DFT results

We ran r²SCAN+rVV10 on triclinic Rb4MnAs2S8 (space group P-1, No. 2) and found that its calculated smallest direct band-gap energy E_g,dir is 1.85 eV.

When Tl2GeBr2F2 (space group I4/mmm) is calculated with DFT (r2SCAN), the formation energy relative to the convex hull is 129 meV/atom, the atomisation energy per atom is 3.17 eV atom⁻¹, the density is 6.58 g/cm³ and the formation energy per atom including spin-orbit coupling is -1.336 eV atom⁻¹.

We ran r²SCAN+U shifted to the HSE06 gap on triclinic SrCaNi(PO4)2 (space group P-1, No. 2) and found that its lowest photon energy with direct absorption coefficient α_dir ≥ 1 μm⁻¹ is 5.21 eV, its calculated absorption onset relative to the band gap is 0.24 eV, its lowest photon energy with direct absorption coefficient α_dir ≥ 10 μm⁻¹ is 6.07 eV, its 589 nm absorption coefficient due to k-conserving transitions is 0.00 per μm and its maximum theoretical PV efficiency for a 0.5-micrometer-thick absorber (direct absorption only) is 0.0 %.

We ran r²SCAN+rVV10 on monoclinic K3Ce2VS6 (space group C2/m, No. 12) and found that its mean Bader atomic volume of potassium is 20.7 Å³, its mean Bader atomic volume of cerium is 19.3 Å³, its mean Bader atomic volume of vanadium is 12.0 Å³ and its mean Bader atomic volume of sulfur is 31.5 Å³.

When ScIn2Al (space group P4/mmm) is calculated with DFT (r2SCAN), the L* value is 87, the colour parameter a* is -2, the CIELAB b* is 5 and the CIELAB chroma C* is 6.

When 1:2 ordered perovskite Ba3MgTa2O9 is calculated with DFT (r2SCAN), the highest infrared-active longitudinal optical mode frequency is 813 cm⁻¹.

We ran DFT (r2SCAN) on trigonal SrVTeO6 (space group P-31c, No. 163) and found that its mean atoms-in-molecules (AIM) charge on Sr is 1.72 e, its mean atoms-in-molecules (AIM) charge on V is 2.21 e, its mean atoms-in-molecules (AIM) charge on Te is 3.40 e and its mean atoms-in-molecules (AIM) charge on O is -1.22 e.

When v_Ga in tetragonal ordered Ga0.5Al0.5P (space group P-4m2, No. 115) (in the growth regime where the defect forms most readily) is calculated with r²SCAN with HSE06 band edges (remark: further charges may be stable), the formation energy (E_F = E_g/2) is 3.43 eV.

We ran DFT (r2SCAN) on RhPdPt2 (space group R-3m) and found that its interband imaginary permittivity ε″ at 0.5 eV is 150, its interband imaginary permittivity ε″ at 0.75 eV is 97, its interband imaginary permittivity ε″ at 1 eV is 69, its interband imaginary permittivity ε″ at 1.25 eV is 42, its interband imaginary permittivity ε″ at 1.5 eV is 31 and its interband imaginary permittivity ε″ at 2 eV is 22.

When tetragonal Pd4Pt4Ag (space group I4/mmm, No. 139) is calculated with DFT (r2SCAN), the density is 15.88 g/cm³, the average nearest-neighbor distance is 2.766 angstrom, the unit cell dimension a is 8.406 angstrom, the lattice parameter c is 3.890 angstrom, the Pt–neighbour distance averaged over the 12 closest atoms is 2.781 angstrom and the Pd–neighbour distance averaged over the 12 closest atoms is 2.787 angstrom.

We ran r²SCAN + spin-orbit coupling on holes in Hg4Te3Se (space group Pmn21) (remark: The undoped crystal's own electrons and holes change the coefficient by 10 μV/K or more up to 10¹⁹ per cm³ at 300 K, up to 10²⁰ at 600 K and up to 10²⁰ at 900 K, and the second set's often at heavier doping and lower temperature too. Those values, of which some even have their sign reversed, hang on the gap, and on giving electrons and holes the same relaxation time. r2SCAN usually makes a gap too narrow. HSE06 gives these bands no gap) and found that its peak thermoelectric power factor per relaxation time at 300 K is 3.7 ×10¹⁰ W/(m K² s), its peak thermoelectric power factor per relaxation time at 600 K is 10 ×10¹⁰ W/(m K² s) and its peak thermoelectric power factor per relaxation time at 900 K is 18 ×10¹⁰ W/(m K² s).

We ran HSE12s on a (1 0 0)-oriented surface of orthorhombic SrAuIn (space group Pnma, No. 62) (t_film = 11.5 Å) (remark: doubtful: it includes the strain energy of another functional's geometry) and found that its surface energy per unit area is 0.82 J/m².

When Zr4TiIn5 (space group P4/mmm) is calculated with PET-OMAD-S (machine-learned potential), the lowest zone-center optical phonon frequency (negative if imaginary) is 47.41 cm⁻¹.

We ran DFT (r2SCAN) on cubic InCr4Se8 (space group F-43m, No. 216) and found that its magnetic moment is 0.85 μB per atom.

We ran a dielectric-dependent hybrid + spin-orbit coupling on the β-(AlxGa1−x)2O3 (x = 0.125)/β-(AlxGa1−x)2O3 (x = 0.625) heterojunction on a (−201) β-Al1.25Ga0.75O3 substrate (remark: this method failed a lab check: barrier for holes) and found that its valence band step from β-Al1.25Ga0.75O3 to β-Al0.25Ga1.75O3 is 0.288 eV.

We ran r²SCAN+U on rhombohedral Ga2CrVO6 (space group R3, No. 146) (at T = 600 K) and found that its 3rd-order/2nd-order force ratio in percent for thermal displacements with classical statistics is 19, its percentage of the inverse lifetime of heat-carrying phonons due to four-phonon collisions is 11 and its tunnelling contribution as a percentage of thermal conductivity is 17.

When orthorhombic LuAlSi (space group Cmcm, No. 63) is calculated with HISS, the calculated VBM–CBM gap is 0.00 eV.

When rhombohedral LaGaF6 (space group R-3m, No. 166) is calculated with DFT (r2SCAN), the atomic volume is 12.1 Å³/atom.

We ran DFT (r2SCAN) on tetragonal CaNiRh2B (space group P4/mmm, No. 123) and found that its spectral reflectance R(λ) at 450 nm is 60 %, its spectral reflectance R(λ) at 550 nm is 59 %, its spectral reflectance R(λ) at 633 nm is 59 % and its spectral reflectance R(λ) at 650 nm is 59 %.

We ran DFT (PBEsol) on tetragonal LaVO4 (space group I4_1/a, No. 88) and found that its atomic volume is 13.2 Å³/atom. In the lab, LaVO4 (P21/c) shows a volume of 13.91 Å³/atom (diffraction).

We ran DFT (r2SCAN) on the (0001) surface of Mn3Co2 (space group R-3m) and found that its vacuum work function is 3.85 eV.

When mobile electrons in tetragonal MgZrPt2Sb2 (space group I-42d, No. 122) is calculated with r²SCAN + spin-orbit coupling (remark: The undoped crystal's own electrons and holes change the coefficient by 10 μV/K or more up to 10¹⁸ per cm³ at 600 K and up to 10¹⁹ at 900 K, and the second set's often at heavier doping and lower temperature too. Those values, of which some even have their sign reversed, hang on the gap, and on giving electrons and holes the same relaxation time. HSE06 gives these bands a gap of 0.46 eV), the 600 K Seebeck coefficient when doped to 1e+18 carriers per cubic centimeter is -142 μV/K, the 600 K Seebeck coefficient when doped to 1e+19 carriers per cubic centimeter is -192 μV/K, the 600 K Seebeck coefficient when doped to 1e+20 carriers per cubic centimeter is -115 μV/K and the 600 K Seebeck coefficient when doped to 1e+21 carriers per cubic centimeter is -104 μV/K.

We ran r²SCAN + spin-orbit coupling on hexagonal La3CuSiSe7 (space group P6_3, No. 173) and found that its intrinsic a-axis thermopower at 900 K is -255 μV/K and its thermopower S (undoped, c direction, 900 K) is -799 μV/K.

We ran r²SCAN+U on Ca2VO3 (space group Immm) and found that its V_zz(Ca) is -0.89 ×10²¹ V/m², its Ca-site field-gradient asymmetry parameter is 0.92, its modulus of the calcium nuclear quadrupole coupling e²Qq/h is 0.877 MHz, its highest pure quadrupole resonance frequency of calcium is 0.171 MHz, its V_zz(V) is 2.87 ×10²¹ V/m² and its V-site field-gradient asymmetry parameter is 0.25.